Lattice thermal conductivity at 300 K: theory against experiment

ZrS2 (P-3m1). In the lab it is 2.22 W/(m K) (thermal conductivity). Calculations give 9.8 W/(m K) with Boltzmann equation in PET-MAD, on a structure that the potential relaxed and DFT didn't, by the Boltzmann equation in a learned potential.

ZnSiAs2 (I-42d). In the lab it is 0.14 W/(cm K), or 14 W/(m K) (thermal conductivity, 300 K). Calculations give 24.47 W/(m K) with Boltzmann equation in PET-MAD, on a structure that the potential relaxed and DFT didn't, by the Boltzmann equation in a learned potential.

zinc-blende ZnSe (F-43m). Measurements give 0.19 W/(cm K), or 19 W/(m K) (thermal conductivity, 300 K, lattice part) and 18 W/(m K) (thermal conductivity, polycrystal, CVD). Calculations give 21.65 W/(m K) with PET-MAD-S 1.6 (machine-learned potential), 19.7 W/(m K) with Boltzmann equation in r2SCAN, 18.4 W/(m K) with PET-OMAD-S (machine-learned potential), 19.53 W/(m K) with PBEsol, 19.2 W/(m K) with Boltzmann equation in the hybrid HSE06, by the Boltzmann equation in HSE06, 15.86 W/(m K) with PET-OMat-S (machine-learned potential), 22.45 W/(m K) with PET-MAD-S 1.6+D3(BJ) (machine-learned potential) and 19.73 W/(m K) with r2SCAN.

perovskite KZnF3 (Pm-3m). Experiment gives 5.5 W/(m K) (thermal conductivity, 295 K). Calculations give 3.32 W/(m K) with Boltzmann equation in r2SCAN, 3.451 W/(m K) with PET-MAD-S 1.6 (machine-learned potential), 3.3 W/(m K) with r2SCAN and 2.96 W/(m K) with Boltzmann equation in the hybrid HSE06, by the Boltzmann equation in HSE06.

CrB-type NiB. Measurements give 22 W/(m K) (thermal conductivity) and 21.9 W/(m K) (thermal conductivity). Calculations give 24 W/(m K) with r2SCAN.

PtP2 (Pa-3). Experiment gives 0.26 W/(cm K), or 26 W/(m K) (thermal conductivity, polycrystal, 300 K, hot-pressed). Calculations give 47.45 W/(m K) with Boltzmann equation in PET-MAD, on a structure that the potential relaxed and DFT didn't, by the Boltzmann equation in a learned potential.

geikielite (MgTiO3) (R-3). Measurements give 6.7 W/(m K) (thermal conductivity, ceramic, 298 K, 1.7% porosity). Calculations give 12 W/(m K) with r2SCAN, 11.11 W/(m K) with PBEsol, 11.14 W/(m K) with Boltzmann equation in the hybrid HSE06, by the Boltzmann equation in HSE06, 13 W/(m K) with Boltzmann equation in r2SCAN+rVV10, 12.2 W/(m K) with Boltzmann equation in r2SCAN+U, 11.1 W/(m K) with Boltzmann equation in the hybrid HSE06, 8.909 W/(m K) with PET-OMat-S (machine-learned potential) and 12 W/(m K) with Boltzmann equation in r2SCAN.

witherite (BaCO3) (Pnma). In the lab it is 2.3 W/(m K) (thermal conductivity, polycrystal, 99% dense, 308 K, steady state). Calculations give 2.54 W/(m K) with Boltzmann equation in r2SCAN, 2.12 W/(m K) with Boltzmann equation in PET-MAD, on a structure that the potential relaxed and DFT didn't, by the Boltzmann equation in a learned potential and 2.05 W/(m K) with Boltzmann equation in the hybrid HSE06, by the Boltzmann equation in HSE06.

hexagonal Ti5Si3. Experiment gives 15.2 W/(m K) (thermal conductivity, 298 K). Calculations give 16 W/(m K) with r2SCAN.

Al5O6(BO3) (Cmc21). Measurements give 4.96 W/(m K) (thermal conductivity, ceramic, 298 K, 99% dense). Calculations give 9.24 W/(m K) with Boltzmann equation in r2SCAN, 9.5 W/(m K) with r2SCAN and 9.4 W/(m K) with Boltzmann equation in the hybrid HSE06.

scheelite-type CaMoO4 (I41/a). In the lab it is 3.97 W/(m K) (thermal conductivity, 298 K) and 0.04 W/(cm K), or 4 W/(m K) (thermal conductivity, scheelite, single crystal). Calculations give 3.49 W/(m K) with Boltzmann equation in r2SCAN, 2.89 W/(m K) with Boltzmann equation in the hybrid HSE06, 3.345 W/(m K) with PET-MAD-S 1.6 (machine-learned potential), 2.9 W/(m K) with Boltzmann equation in the hybrid HSE06, by the Boltzmann equation in HSE06, 2.75 W/(m K) with PBEsol, 3.417 W/(m K) with r2SCAN and 3.46 W/(m K) with Boltzmann equation in PET-MAD, on a structure that the potential relaxed and DFT didn't, by the Boltzmann equation in a learned potential.